Simulation summary

Crystal & Space group & System & Method & Remark & Result & observed \\
\hline
manganese sulfate & Cmcm & - & mBJ & - & maximum spin magnetic moment on a single atom 4.628 μB & ordered moment = 4.8 μB (for Mn, 4.2 K, neutron powder diffraction) \\
CuGeF4 & C2/c & at 3 GPa & DFT-PBEsol & - & maximum spin magnetic moment on a single atom 0.640 μB & - \\
manganese(II) nitride & - & (101) slab, ≈11 Å thick, Mn → Fe substitution at the outermost Mn sites & HSE03 & - & maximum spin magnetic moment on a single atom 3.513 μB & - \\
Mg$_{2}$Cr$_{2}$O$_{7}$ & C2/m & parallel (FM) spin order & DFT-HSE06 & - & maximum spin magnetic moment on a single atom 1.236 μB & - \\
Rb$_{2}$MgMnF$_{6}$ & Fm$\bar{3}$m & In incorporated on the Mg sublattice, 1 out of 4 & DFT-r2SCAN & - & maximum spin magnetic moment on a single atom 4.464 μB & - \\
SrCaCoMoO6 & P42/m & - & DFT-HSE06 & - & maximum spin magnetic moment on a single atom 2.700 μB & - \\
InFeTa$_{2}$O$_{8}$ & Cm & - & N12 & - & maximum spin magnetic moment on a single atom 3.889 μB & - \\
Pt6Ni5Zn & Immm & (001) surface, 5.7 Å film & DFT-PBEsol & doubtful: the k-mesh, or the interpolation on it, may be too coarse & maximum spin magnetic moment on a single atom 0.741 μB & - \\
fluorite-type CrO2 & Fm-3m & - & PBEsol+U+SOC & - & maximum spin magnetic moment on a single atom 2.389 μB; largest magnitude of the atomic orbital moment μ$_{L}$ 0.034 μB & - \\
NaLa$_{2}$RuO$_{6}$ & P2$_{1}$/c & - & optB88-vdW & not the ground state & maximum spin magnetic moment on a single atom 1.819 μB & ordered moment = 1.87 μB (for Ru, at 4 K, by neutron diffraction, on a powder) \\
BaSrCuO3 & Pmmm & 1 + 1 superlattice & r2SCAN+rVV10 & doubtful & maximum spin magnetic moment on a single atom 0.151 μB & - \\
cesium hexafluororhenate(IV) & P$\bar{3}$m1 & biaxially strained by -0.75% in the (0001) plane & DFT-r2SCAN & - & maximum spin magnetic moment on a single atom 2.567 μB; E$_{strained}$ − E$_{unstrained}$ 0.568 meV/atom; mean in-plane stress σ$_{∥}$ (positive = tensile) -0.376 GPa & - \\
CaCoF$_{6}$ & R$\bar{3}$m & at the lattice parameters of BaCoF$_{6}$ & DFT-r2SCAN & - & maximum spin magnetic moment on a single atom 3.472 μB & - \\
Ba2LaFeO6 & Fm-3m & - & DFT-PBEsol & - & maximum spin magnetic moment on a single atom 2.372 μB & - \\
CaMnF$_{6}$ & C2/m & - & DFT (LDA) & - & maximum spin magnetic moment on a single atom 2.784 μB & - \\
bismuth oxyselenide & I4/mmm & Re incorporated on the Bi sublattice, 1 out of 18 & DFT-PBEsol & doubtful: the result may have an error that comes from the set-up or the analysis & maximum spin magnetic moment on a single atom 0.832 μB & - \\